DFT results

DFT-HSE06 predicts that WSeS [P$\bar{3}$m1] has a theoretical direct gap E$_{g}$^dir of 2.10 eV. In the lab, WSeS (alloy, P63/mmc) shows an optical gap of 1.77 eV (1 layer, micro-photoluminescence peak).
DFT-r2SCAN gives an excess electron self-trapped as a small polaron in YAgMgF$_{6}$ [P4$_{2}$nm] a polaron self-trapping energy of 0.57 eV, a trap level below the conduction band edge of 2.33 eV, a distortion energy E$_{dist}$ of 1.76 eV and a hopping activation energy E$_{a}$ of 0.47 eV.
rev-vdW-DF2 predicts that HgSbAs [I2$_{1}$2$_{1}$2$_{1}$] has a theoretical bandgap energy of 0.00 eV.
r2SCAN+rVV10 gives TiF$_{4}$ [C2/c] a shortest Ti–F bond length of 1.74 angstrom.